Computed values

DFT-r2SCAN predicts that TaNi14Ga in P4/mmm has a lattice constant a of 5.008 Å and a c of 7.050 Å.

HSE06+D3 gives a sheet of LuOBr (lutetium oxybromide) (bilayer, parallel stacking, Br over Lu) a lattice constant a of 3.756 Å, a mean nearest-neighbor separation of 2.451 Å, a thickness t measured between outermost atomic centres of 16.59 Å and a distance between the centres of the two layers of 9.998 Å.

DFT-PBEsol gives Sb_Ge (site 6 of 8) in ordered GeS0.375Se0.125Te0.5 in Cm (doped with 6.25% antimony) a lattice constant a of 17.75 Å, a cell length b of 4.028 Å, a c of 12.84 Å, an avg. dopant–NN distance (3 neighbors) of 2.752 Å and a volume change per atom of 0.455 %.

BLYP predicts that Fe2B2O5 (iron pyroborate) in P-1 has a lattice constant a of 3.219 Å, a cell length b of 6.427 Å, a c of 9.328 Å, an interaxial angle alpha of 103.92 °, a ∠(a, c) of 90.17 ° and a γ of 92.05 °. As measured, it has a = 3.239, b = 6.168, c = 9.387 Å (single crystal, single-crystal X-ray diffraction, on the paper's own axes).

DFT-r2SCAN predicts that Cd substituting for Al in YAlO3 in Pnma (1 in 8) has a lattice constant a of 5.460 Å, a cell length b of 7.444 Å, a c of 5.222 Å, an avg. dopant–NN distance (6 neighbors) of 2.141 Å and a volume change per atom of 4.266 %.

DFT-PBEsol predicts that MnFe2Al4 in R-3m (pressurized to 5 GPa) (remark: doubtful) has a lattice constant a of 4.099 Å, a c of 18.36 Å, a density ρ of 5.120 g cm⁻³, a mean nearest-neighbor separation of 2.405 Å, a shortest Mn–neighbor distance in the first coordination shell of 2.477 Å and a largest Mn–ligand distance in the first coordination shell of 2.662 Å.

DFT-HSE06 predicts that MgAgAs-type ScAuSn (pressurized to 2 GPa) has a lattice constant a of 6.420 Å, a density ρ of 9.052 g cm⁻³, a mean nearest-neighbor separation of 2.780 Å, a shortest Sn–neighbor distance in the first coordination shell of 2.780 Å, a largest Sn–ligand distance in the first coordination shell of 2.780 Å and a ΔV/V of -1.880 %. Experiment gives ScAuSn (F-43m) at ambient pressure a = 6.419 Å (X-ray diffraction).

DFT-r2SCAN predicts that Sn3Se4 in C2/m has a lattice constant a of 15.49 Å, a cell length b of 4.030 Å, a c of 6.997 Å, a density ρ of 5.691 g cm⁻³, a mean nearest-neighbor separation of 2.815 Å and a β angle of the conventional unit cell of 116.1 °.

DFT-r2SCAN gives TiAs (titanium arsenide) in P63/mmc a lattice constant a of 3.641 Å, a c of 12.04 Å, a density ρ of 5.902 g cm⁻³, a mean nearest-neighbor separation of 2.560 Å, a shortest Ti–neighbor distance in the first coordination shell of 2.534 Å and a largest Ti–ligand distance in the first coordination shell of 2.639 Å. In experiments on it, a = 3.64, c = 12.06 Å (powder).

DFT-HSE06 predicts that HgPbS2 in P-4m2 (at 1 GPa) has a lattice constant a of 4.366 Å, a c of 6.296 Å, a density ρ of 6.528 g cm⁻³, a mean nearest-neighbor separation of 2.634 Å, a shortest S–neighbor distance in the first coordination shell of 2.572 Å and a largest S–ligand distance in the first coordination shell of 2.823 Å.

DFT-r2SCAN gives CsCl-type RuSi in Pm-3m (-1.2% uniaxial strain along [111]) a lattice constant a of 2.910 Å, a density ρ of 8.703 g cm⁻³, a mean nearest-neighbor separation of 2.492 Å, a shortest Si–neighbor distance in the first coordination shell of 2.492 Å, a largest Si–ligand distance in the first coordination shell of 2.530 Å and an average strain perpendicular to the loading direction of 0.449 %. Experiment gives unstrained RuSi (α, CsCl type, Pm-3m) a = 2.9 Å. Experiment gives unstrained RuSi (β, B2, Pm-3m) a density of 8.5 g/cm³.

DFT-PBEsol predicts that Pb5SnS5Se in Pm has a lattice constant a of 7.233 Å, a cell length b of 4.173 Å, a c of 10.22 Å, a density ρ of 7.500 g cm⁻³, a mean nearest-neighbor separation of 2.906 Å and a β angle of the conventional unit cell of 90.03 °.

DFT-r2SCAN gives H_O (site 2 of 2) in YScCu2O4 in P-3m1 (substitution level 1/16) a lattice constant a of 3.414 Å, a c of 11.12 Å, an average nearest-neighbor distance at the doped site of 1.504 Å and a volume change per atom of -0.059 %.

DFT-r2SCAN predicts that Mg2Zn2SeTe3 in P1 has a lattice constant a of 4.354 Å, a cell length b of 7.525 Å and a c of 7.611 Å.

DFT-r2SCAN gives VSi2 (vanadium disilicide) in Fddd ((100) in-plane biaxial strain of -0.5%) a lattice constant a of 4.515 Å, a cell length b of 7.920 Å, a c of 8.323 Å, a density ρ of 4.781 g cm⁻³, a mean nearest-neighbor separation of 2.446 Å and a shortest V–neighbor distance in the first coordination shell of 2.470 Å. Experimentally, unstrained VSi2 (C40, P6222) has a density of 4.628 g/cm³ (X-ray).

DFT-r2SCAN gives CdCN2 (cadmium cyanamide) in R-3m ((0001) in-plane biaxial strain of -1%) a lattice constant a of 3.512 Å, a c of 14.63 Å, a density ρ of 4.857 g cm⁻³, a mean nearest-neighbor separation of 1.511 Å, a shortest N–neighbor distance in the first coordination shell of 1.227 Å and a largest N–ligand distance in the first coordination shell of 1.227 Å. Experimentally, unstrained CdCN2 (R-3m) has a = 3.532, c = 14.555 Å (diffraction).